Simulation summary

Calculations on CuAu-ordered GaAs0.5Sb0.5 with DFT-PBEsol yield a lowest ω_opt(Γ) (< 0 if imaginary) of 57.05 cm-1, an average linear CTE at room temperature of 6.448 ppm/°C, an α_⊥c(300 K) of 6.591 ppm/°C, a linear thermal expansivity along c at room temperature of 6.160 ppm/°C, a mean Gruneisen parameter ⟨γ⟩ (300 K) of 0.744 and a heat capacity C_p at room temperature of 47.36 J/(mol K). With PET-OMAD-S (machine-learned potential), we obtain for HfN3Ti2 (I4/mmm, #139) a lowest ω_opt(Γ) (< 0 if imaginary) of 154.4 cm-1, an average linear CTE at room temperature of 6.698 ppm/°C, a mean Gruneisen parameter ⟨γ⟩ (300 K) of 1.604, a heat capacity C_p at room temperature of 114.90 J/(mol K) and a S at 298.15 K of 109.62 J/(mol K). Calculations on B2NdOs2 (Fddd, #70) with PET-OMat, quasi-harmonic to first order, at constant pressure (on a structure that the potential relaxed and DFT didn't) yield a MLIP-predicted specific heat at constant pressure at room temperature of 102.5 J/(mol K). Measurements on CrAsO4 (phase not stated) find a heat capacity of 119.1 J/(mol K) (298.15 K). Calculations on chromium arsenate (CrAsO4) (P-42_1m, #113) with PET-OMat, quasi-harmonic to first order, at constant pressure (on a structure that the potential relaxed and DFT didn't) yield a MLIP-predicted specific heat at constant pressure at room temperature of 108.6 J/(mol K). With PBEsol, harmonic, we obtain for As3CsTc2W (P2_1/m, #11) a ratio of upper to lower edge frequency of the lowest phonon band gap (PBEsol, 1 if no gap) of 1, a ZPE (PBEsol) of 29.7 meV atom⁻¹ and a S_vib (298 K, PBEsol) of 254.8 J/(mol K). Calculations on CaCu3Zn2 (P6/mmm, #191) with r2SCAN, harmonic, at constant volume yield a lattice specific heat at 298 K in the harmonic approximation (r2SCAN) of 142.8 J/(mol K). In experiments on LiCl (Fm-3m), the linear thermal expansion coefficient is 44 10⁻⁶/K (rocksalt, 293 K), the Grüneisen parameter is 1.821 (rock salt, 295 K), the heat capacity is 47.99 J/(mol K) (298 K) and the standard entropy is 59.33 J/(mol K) (298.15 K). Calculations on rock-salt LiCl (Fm-3m) with DFT-PBEsol yield an average linear CTE at room temperature of 41.12 ppm/°C, a mean Gruneisen parameter ⟨γ⟩ (300 K) of 1.863, a heat capacity C_p at room temperature of 49.00 J/(mol K) and a S at 298.15 K of 57.28 J/(mol K). As measured, CaO (Fm-3m) has a linear thermal expansion coefficient of 13 10⁻⁶/K (mean value up to 1200 C), a Grüneisen parameter of 1.35 (300 K), a heat capacity of 42.8 J/(mol K) and a standard entropy of 9.5 cal/(mol K) (298 K, heat capacity measurements). Calculations on rock-salt CaO (Fm-3m) with DFT-PBE yield an average linear CTE at room temperature of 13.05 ppm/°C, a mean Gruneisen parameter ⟨γ⟩ (300 K) of 1.654, a heat capacity C_p at room temperature of 43.46 J/(mol K) and a S at 298.15 K of 41.94 J/(mol K). When Re (hcp, P63/mmc) at ambient pressure is measured, the standard entropy is 37.2 J/(mol K) (298 K, marked uncertain). Calculations on hcp rhenium (Re) (4 GPa) with DFT-PBEsol yield a S at 298.15 K of 35.99 J/(mol K). Measurements on PbTiO3 (P4mm) find a heat capacity of 104.4 J/(mol K) (298 K) and a standard entropy of 26.75 cal/(mol K) (distorted CaTiO3 type, 298 K). Calculations on tetragonal PbTiO3 (P4mm) with DFT-PBEsol yield a lowest ω_opt(Γ) (< 0 if imaginary) of 89.34 cm-1, a mean Gruneisen parameter ⟨γ⟩ (300 K) of 0.013, a heat capacity C_p at room temperature of 101.80 J/(mol K) and a S at 298.15 K of 124.15 J/(mol K). Measurements on PbSe (Fm-3m) find a linear thermal expansion coefficient of 20 10⁻⁶/K (clausthalite, 298 K), a Grüneisen parameter of 1.65 (NaCl type), a heat capacity of 50 J/(mol K) (cubic, single crystal) and a standard entropy of 102.5 J/(mol K) (298 K). Calculations on rocksalt lead selenide (PbSe) (Fm-3m, #225) with PET-OMAD-S (machine-learned potential) yield an average linear CTE at room temperature of 22.01 ppm/°C, a mean Gruneisen parameter ⟨γ⟩ (300 K) of 2.192, a heat capacity C_p at room temperature of 51.36 J/(mol K) and a S at 298.15 K of 105.34 J/(mol K). With DFT-PBEsol, we obtain for antifluorite potassium selenide (K2Se) a lowest ω_opt(Γ) (< 0 if imaginary) of 120.6 cm-1, an average linear CTE at room temperature of 27.74 ppm/°C, a mean Gruneisen parameter ⟨γ⟩ (300 K) of 1.324, a heat capacity C_p at room temperature of 75.63 J/(mol K) and a S at 298.15 K of 133.17 J/(mol K). Calculations on rocksalt strontium selenide (SrSe) with DFT-PBE yield an average linear CTE at room temperature of 15.61 ppm/°C, a mean Gruneisen parameter ⟨γ⟩ (300 K) of 1.496, a heat capacity C_p at room temperature of 49.64 J/(mol K) and a S at 298.15 K of 83.36 J/(mol K). Calculations on AlC2Nb2Sc (P6_3/mmc, #194) with r2SCAN, harmonic, at constant volume yield a lattice specific heat at 298 K in the harmonic approximation (r2SCAN) of 116.4 J/(mol K). As measured, YC2 (I4/mmm) has a standard entropy of 13 cal/(mol K) (298 K). Calculations on α-yttrium dicarbide (YC2) with PBEsol, harmonic yield a ratio of upper to lower edge frequency of the lowest phonon band gap (PBEsol, 1 if no gap) of 1.79, a ZPE (PBEsol) of 80.7 meV atom⁻¹ and a S_vib (298 K, PBEsol) of 59.7 J/(mol K). Experimentally, RbBr (Fm-3m) at ambient pressure has a heat capacity of 12.7 cal/(mol K) (298 K) and a standard entropy of 109.96 J/(mol K) (298 K). Calculations on rocksalt rubidium bromide (RbBr) (Fm-3m, #225) (1.5 GPa) with DFT-PBE yield a heat capacity C_p at room temperature of 50.84 J/(mol K) and a S at 298.15 K of 104.08 J/(mol K). Calculations on FeHNa2O5Pt (C2/m, #12) with PET-OMat, harmonic, at constant volume, on a structure that the potential relaxed and DFT didn't yield a MLIP harmonic C_V(298 K) of 186 J/(mol K). Experiment gives LiBr (Fm-3m) a linear thermal expansion coefficient of 49.8 10⁻⁶/K (300 K), a Grüneisen parameter of 1.88 (NaCl structure, 298 K, thermal expansion data), a heat capacity of 49.8 J/(mol K) (298 K) and a standard entropy of 74.3 J/(mol K) (298 K). With DFT-PBEsol, we obtain for NaCl-type lithium bromide (LiBr) an average linear CTE at room temperature of 43.44 ppm/°C, a mean Gruneisen parameter ⟨γ⟩ (300 K) of 1.916, a heat capacity C_p at room temperature of 50.62 J/(mol K) and a S at 298.15 K of 71.88 J/(mol K). Calculations on matlockite-type ClFSr with DFT-PBEsol yield a S at 298.15 K of 95.49 J/(mol K). With PET-OMAD-S (machine-learned potential), we obtain for GaBAs2 (P-4m2) a lowest ω_opt(Γ) (< 0 if imaginary) of 106.5 cm-1, an average linear CTE at room temperature of 5.755 ppm/°C, an α_⊥c(300 K) of 5.001 ppm/°C, a linear thermal expansivity along c at room temperature of 7.264 ppm/°C, a mean Gruneisen parameter ⟨γ⟩ (300 K) of 0.809 and a heat capacity C_p at room temperature of 84.72 J/(mol K). Calculations on BNSc3 (P3m1, #156) with r2SCAN, harmonic, at constant volume yield a lattice specific heat at 298 K in the harmonic approximation (r2SCAN) of 102.0 J/(mol K). When PbS (Fm-3m) is measured, the linear thermal expansion coefficient is 20 10⁻⁶/K (298 K), the Grüneisen parameter is 1.94 (galena), the heat capacity is 49.4 J/(mol K) and the standard entropy is 21.83 cal/(mol K) (NaCl type, 298 K). Calculations on rocksalt lead sulfide (PbS) with DFT-PBEsol yield an average linear CTE at room temperature of 18.43 ppm/°C, a mean Gruneisen parameter ⟨γ⟩ (300 K) of 2.137, a heat capacity C_p at room temperature of 50.00 J/(mol K) and a S at 298.15 K of 88.46 J/(mol K). In the lab, LiCoO2 (R-3m) shows a heat capacity of 71.56 J/(mol K) (298.15 K, adiabatic calorimetry). With r2SCAN+U, harmonic, at constant volume, we obtain for O3-lithium cobalt oxide (LiCoO2) (element: Li) a harmonic isochoric heat capacity at 298 K from r2SCAN with a Hubbard U correction of 69.2 J/(mol K). Calculations on LiNi2Sn (Fm-3m) with DFT-PBEsol yield a lowest ω_opt(Γ) (< 0 if imaginary) of 154.5 cm-1, an average linear CTE at room temperature of 13.43 ppm/°C, a mean Gruneisen parameter ⟨γ⟩ (300 K) of 1.727, a heat capacity C_p at room temperature of 93.16 J/(mol K) and a S at 298.15 K of 121.16 J/(mol K).